First-principles data

Experimentally, Na (Im-3m) has a linear thermal expansion coefficient of 71 10⁻⁶/K, a Grüneisen parameter of 1.2 (bcc), a heat capacity of 28.19 J/(mol K) (at STP) and a standard entropy of 12.2 cal/(mol K) (298 K, heat capacity integration). When bcc Na (initial structure: BCC) is calculated with PET-OMAD-S (machine-learned potential) (remark: doubtful), the average linear CTE at 300 K is 61.62 ppm/K, the Gruneisen gamma at 300 K is 1.316, the isobaric heat capacity C_p at T = 300 K is 26.33 J/(mol K) and the absolute entropy at 298.15 K is 49.56 J/(mol K).
Measurements on LiH (Fm-3m) find a linear thermal expansion coefficient of 42 10⁻⁶/K (298 K, X-ray lattice constant), a heat capacity of 27.78 J/(mol K) (295.5 K) and a standard entropy of 20 J/(mol K) (cubic). When LiH [Fm-3m] is calculated with DFT (PBEsol) (remark: doubtful), the average linear CTE at 300 K is 27.13 ppm/K, the Gruneisen gamma at 300 K is 1.087, the isobaric heat capacity C_p at T = 300 K is 27.36 J/(mol K) and the absolute entropy at 298.15 K is 18.026 J/(mol K).
When TaRuSb [F-43m] is calculated with PET-OMAD-S (machine-learned potential), the average linear CTE at 300 K is 4.559 ppm/K, the Gruneisen gamma at 300 K is 1.222, the isobaric heat capacity C_p at T = 300 K is 71.31 J/(mol K) and the absolute entropy at 298.15 K is 102.42 J/(mol K).
When BN (F-43m) is measured, the linear thermal expansion coefficient is 1.2 10⁻⁶/K (zinc blende, 300 K) and the heat capacity is 15.79 J/(mol K) (c-BN, cubic, 298.15 K, adiabatic calorimetry). When BN (α, hexagonal, P63/mmc) is measured, the standard entropy is 15 J/(mol K). We ran DFT-LDA on cubic BN [F-43m] and found that its average linear CTE at 300 K is 1.552 ppm/K, its Gruneisen gamma at 300 K is 0.823, its isobaric heat capacity C_p at T = 300 K is 15.758 J/(mol K) and its absolute entropy at 298.15 K is 6.462 J/(mol K).
In experiments on SrCl2 (Fm-3m), the linear thermal expansion coefficient is 24.2 10⁻⁶/K (300 K, cast, smoothed values, fused quartz push-rod dilatometry), the heat capacity is 18.07 cal/(mol K) (α, 298 K) and the standard entropy is 115 J/(mol K) (298.15 K, evaluated compilation). When fluorite-type SrCl2 is calculated with PET-OMAD-S (machine-learned potential), the average linear CTE at 300 K is 23.57 ppm/K, the Gruneisen gamma at 300 K is 1.799, the isobaric heat capacity C_p at T = 300 K is 74.88 J/(mol K) and the absolute entropy at 298.15 K is 115.20 J/(mol K).
Measurements on CaSe (Fm-3m) find a heat capacity of 11.5 cal/(mol K) (298.15 K) and a standard entropy of 67 J/(mol K) (B1, 298.15 K). We ran PET-OMAD-S (machine-learned potential) on B1 CaSe and found that its average linear CTE at 300 K is 15.11 ppm/K, its Gruneisen gamma at 300 K is 1.402, its isobaric heat capacity C_p at T = 300 K is 48.54 J/(mol K) and its absolute entropy at 298.15 K is 70.66 J/(mol K).
When tetragonal ZnBeSe2 [P-4m2] is calculated with DFT-LDA, the average linear CTE at 300 K is 6.977 ppm/K, the Gruneisen gamma at 300 K is 0.854, the isobaric heat capacity C_p at T = 300 K is 87.56 J/(mol K) and the absolute entropy at 298.15 K is 113.16 J/(mol K).
As measured, W (Im-3m) has a linear thermal expansion coefficient of 4.5 10⁻⁶/K (fiber), a Grüneisen parameter of 1.55 (at normal volume (V/V0 = 1)), a heat capacity of 23.9 J/(mol K) (bcc, 273 K) and a standard entropy of 7.8 cal/(mol K) (Na type (bcc), 298 K). When alpha-W is calculated with DFT (PBEsol), the average linear CTE at 300 K is 4.390 ppm/K, the Gruneisen gamma at 300 K is 1.692, the isobaric heat capacity C_p at T = 300 K is 24.18 J/(mol K) and the absolute entropy at 298.15 K is 33.04 J/(mol K).
When monoclinic NbP2 [C2/m] is calculated with DFT (PBEsol), the average linear CTE at 300 K is 5.246 ppm/K, the Gruneisen gamma at 300 K is 1.139, the isobaric heat capacity C_p at T = 300 K is 64.23 J/(mol K) and the absolute entropy at 298.15 K is 62.52 J/(mol K).
When CsCl-type InRh is calculated with DFT-LDA, the average linear CTE at 300 K is 10.74 ppm/K, the Gruneisen gamma at 300 K is 2.419, the isobaric heat capacity C_p at T = 300 K is 49.68 J/(mol K) and the absolute entropy at 298.15 K is 73.36 J/(mol K).
We ran DFT (PBEsol) on cubic ordered Hf0.75Zr0.25NiSn [P-43m] and found that its average linear CTE at 300 K is 7.943 ppm/K, its Gruneisen gamma at 300 K is 1.562, its isobaric heat capacity C_p at T = 300 K is 71.34 J/(mol K) and its absolute entropy at 298.15 K is 97.50 J/(mol K).
Measurements on SnPd3 (Pm-3m) find a linear thermal expansion coefficient of 12.8 10⁻⁶/K (293 K). When L12 SnPd3 is calculated with DFT (PBEsol) (remark: doubtful: differences from other cells or methods may come from unequal k-meshes, smearings or other settings), the average linear CTE at 300 K is 12.02 ppm/K, the Gruneisen gamma at 300 K is 2.552, the isobaric heat capacity C_p at T = 300 K is 98.76 J/(mol K) and the absolute entropy at 298.15 K is 151.24 J/(mol K).
Experiment gives BP (F-43m) a linear thermal expansion coefficient of 3.65 10⁻⁶/K (zincblende), a heat capacity of 29.6 J/(mol K) (cubic) and a standard entropy of 26.8 J/(mol K) (zincblende, 298.15 K). We ran DFT (PBE) on c-BP and found that its average linear CTE at 300 K is 3.113 ppm/K, its Gruneisen gamma at 300 K is 0.723, its isobaric heat capacity C_p at T = 300 K is 29.68 J/(mol K) and its absolute entropy at 298.15 K is 20.04 J/(mol K).
When SiGe3O8 [Immm] is calculated with DFT (PBEsol), the average linear CTE at 300 K is 5.375 ppm/K, the Gruneisen gamma at 300 K is 1.245, the isobaric heat capacity C_p at T = 300 K is 200.5 J/(mol K) and the absolute entropy at 298.15 K is 152.3 J/(mol K).
We ran PET-OMAD-S (machine-learned potential) on tetragonal Al2ZnSe4 [I-4] and found that its average linear CTE at 300 K is 9.275 ppm/K, its Gruneisen gamma at 300 K is 0.711, its isobaric heat capacity C_p at T = 300 K is 160.79 J/(mol K) and its absolute entropy at 298.15 K is 231.56 J/(mol K).
We ran DFT (PBEsol) on orthorhombic Ru4YLaSi4 [Cmmm] and found that its average linear CTE at 300 K is 6.651 ppm/K, its Gruneisen gamma at 300 K is 1.346, its isobaric heat capacity C_p at T = 300 K is 225.8 J/(mol K) and its absolute entropy at 298.15 K is 268.6 J/(mol K).
We ran PET-OMAD-S (machine-learned potential) on CsCl-type TlMg and found that its average linear CTE at 300 K is 28.59 ppm/K, its Gruneisen gamma at 300 K is 1.911, its isobaric heat capacity C_p at T = 300 K is 51.04 J/(mol K) and its absolute entropy at 298.15 K is 95.70 J/(mol K).
We ran PET-OMAD-S (machine-learned potential) on cubic AlB3N4 [P-43m] and found that its average linear CTE at 300 K is 2.780 ppm/K, its Gruneisen gamma at 300 K is 0.954, its isobaric heat capacity C_p at T = 300 K is 89.44 J/(mol K) and its absolute entropy at 298.15 K is 45.576 J/(mol K).
When TiAl2B6 [R-3m] is calculated with PET-OMAD-S (machine-learned potential), the average linear CTE at 300 K is 8.682 ppm/K, the Gruneisen gamma at 300 K is 1.843, the isobaric heat capacity C_p at T = 300 K is 139.77 J/(mol K) and the absolute entropy at 298.15 K is 99.27 J/(mol K).
We ran DFT (PBEsol) on CsCl-type OsHf and found that its average linear CTE at 300 K is 5.547 ppm/K, its Gruneisen gamma at 300 K is 1.710, its isobaric heat capacity C_p at T = 300 K is 48.44 J/(mol K) and its absolute entropy at 298.15 K is 70.40 J/(mol K).
In the lab, CaMoO4 (I41/a) shows a linear thermal expansion coefficient of 15.9 10⁻⁶/K (scheelite, polycrystal, 298 to 1123 K, dilatometry), a Grüneisen parameter of 0.884 (293 K, Hill average from single-crystal elastic constants), a heat capacity of 115 J/(mol K) (tetragonal) and a standard entropy of 123 J/(mol K) (tetragonal). When scheelite-type CaMoO4 [I41/a] is calculated with DFT (PBEsol), the average linear CTE at 300 K is 12.48 ppm/K, the Gruneisen gamma at 300 K is 1.246, the isobaric heat capacity C_p at T = 300 K is 115.08 J/(mol K) and the absolute entropy at 298.15 K is 123.12 J/(mol K).
We ran DFT (PBEsol) on orthorhombic HfGe3O8 [Immm] and found that its average linear CTE at 300 K is 4.415 ppm/K, its Gruneisen gamma at 300 K is 0.981, its isobaric heat capacity C_p at T = 300 K is 218.9 J/(mol K) and its absolute entropy at 298.15 K is 200.9 J/(mol K).